Computed values

formula  symmetry  case  theory  remark  result  experiment
Mg<sub>4</sub>KAs<sub>3</sub>  R-3m, no. 166  lattice fixed to that of KMg<sub>4</sub>Sb<sub>3</sub>  HSE06  -  calculated smallest direct gap 0.873 eV; hole mass (harmonic mean over directions) 0.283 m_e  -
C20H20S2  P-1  at 0.5 GPa  PBEsol+D3(BJ)  -  calculated smallest direct gap 2.683 eV  -
monoclinic Cu2SiS3  Cc  +3.6% shear strain between [100] and [010]  HSE06  -  calculated smallest direct gap 2.504 eV; hole mass (harmonic mean over directions) 0.765 m_e; energy relative to the unstrained cell 2.762 meV/atom; shear stress 1.380 GPa  unstrained Cu2SiS3 (Cc): band gap 2.56 eV (powder)
PbSiP<sub>2</sub>  I-42d, no. 122  -  GAM  doubtful: the gap is so narrow that the bands may be crossed or inverted  calculated smallest direct gap 0.521 eV  -
PbSnSTe  Cm  (010) surface, 6.4 Å film  PBEsol  -  calculated smallest direct gap 0.443 eV  -
Cd<sub>2</sub>Rb<sub>2</sub>F<sub>4</sub>BrCl  I4mm, no. 107  2 GPa  r2SCAN  -  calculated smallest direct gap 3.473 eV  -
ZnMoO4  P2/c  +3% uniaxial strain along [001]  r2SCAN  -  calculated smallest direct gap 2.524 eV  ZnMoO4 (P2/c): optical gap 3.17 eV (at an unstated temperature, by optical absorption, on a powder of microcrystals)
zinc-blende LiF  F-43m  -  rSCAN  -  calculated smallest direct gap 8.512 eV  LiF (Fm-3m): band gap 13.6 eV (direct)
AlBN<sub>2</sub>  P-4m2, no. 115  2.5 GPa  r2SCAN-L  -  calculated smallest direct gap 3.413 eV  -
alpha-Y2Si2O7  P-1  +1% uniaxial strain along [001]  HSE06  -  calculated smallest direct gap 6.682 eV  -
Zr<sub>2</sub>HfS<sub>3</sub>Se<sub>3</sub>  P3m1, no. 156  -  PBEsol  -  calculated smallest direct gap 1.179 eV  -
CsTlTe  P3m1  (11-20) surface, 12.4 Å film  HISS+SOC  -  calculated smallest direct gap 1.592 eV  -
Sc4C2SSe  P-6m2  (11-20) surface, 8.6 Å film  HSE06  -  calculated smallest direct gap 1.062 eV  -
Ge<sub>3</sub>Si  I-42d, no. 122  (110) face, hydrogen-terminated film, 7.9 Å thick  HSE06  -  calculated smallest direct gap 1.804 eV; surface energy relative to the bulk and H2 molecules 0.252 J/m²  -
Mg<sub>6</sub>Cd<sub>2</sub>S<sub>5</sub>Te<sub>3</sub>  P3m1, no. 156  biaxially strained by +1% in the (0001) plane, cell otherwise fixed  optB88-vdW  -  calculated smallest direct gap 0.663 eV  -
wurtzite GaP  -  0.5 GPa  evGW0@PBEsol  -  calculated smallest direct gap 2.285 eV  GaP (wurtzite, P63mc): band gap 2.13 eV (nanostructure, 4 K)
Sr<sub>2</sub>AsCl  R-3m, no. 166  ε<sub>biax</sub> = +3% in the (0001) plane  r2SCAN+rVV10  -  calculated smallest direct gap 1.748 eV  -
H2P2ZrO6  P-3m1  -  HSE06+D3  -  calculated smallest direct gap 6.170 eV  -
CsGeAs  P3m1, no. 156  -  r2SCAN  -  calculated smallest direct gap 0.533 eV  -
Sc<sub>2</sub>Na<sub>2</sub>S<sub>3</sub>Te  C2, no. 5  -  HSE06  -  calculated smallest direct gap 3.502 eV  -
PbHgO<sub>3</sub>  R-3, no. 148  (11-20) face, 5.8 Å thick layer  HSE06  -  calculated smallest direct gap 1.986 eV  -
TiAgCu<sub>3</sub>Te<sub>4</sub>  I222, no. 23  ε<sub>biax</sub> = -0.8% in the (001) plane  r2SCAN  -  calculated smallest direct gap 1.282 eV  -
Ba3V2O8  R-3m  -1.5% biaxial strain in the (0001) plane  BLYP  -  calculated smallest direct gap 3.740 eV  unstrained Ba3V2O8 (rhombohedral, R-3m): optical gap 4.0 eV (fundamental absorption boundary, optical absorption)
GaMgLiO<sub>3</sub>  Imm2, no. 44  lattice fixed to that of LiMgInO<sub>3</sub>  r2SCAN+rVV10  -  calculated smallest direct gap 3.149 eV  -
B<sub>2</sub>Al<sub>5</sub>P<sub>7</sub>  R3m, no. 160  4 GPa  LDA  -  calculated smallest direct gap 1.290 eV  -
Bi3GaS3Te3  Pm  +1.2% biaxial strain in the (001) plane  evGW0@r2SCAN  -  calculated smallest direct gap 1.288 eV; median energy of the optical transitions 3.595 eV  -
InSbS<sub>4</sub>  I-4, no. 82  -  r2SCAN  -  calculated smallest direct gap 2.283 eV  -
Zn<sub>4</sub>Se<sub>3</sub>Te  Pmm2, no. 25  shear strain of +1.8% between the [100] and [001] directions  SOGGA11-X  -  calculated smallest direct gap 3.917 eV  -
NaLiIn2Te4  I-4  -  M06-HF  -  calculated smallest direct gap 6.734 eV  -
Zn<sub>3</sub>Be<sub>3</sub>S<sub>4</sub>Te<sub>2</sub>  P3m1, no. 156  ε<sub>biax</sub> = +0.75% in the (0001) plane  r2SCANh  -  calculated smallest direct gap 2.421 eV  -
Mg<sub>3</sub>Ba<sub>3</sub>AsP<sub>2</sub>H<sub>3</sub>  R3, no. 146  -  HSE06  -  calculated smallest direct gap 2.941 eV  -
TiGeO<sub>4</sub>  P2<sub>1</sub>2<sub>1</sub>2, no. 18  -  HSE06  -  calculated smallest direct gap 3.950 eV  -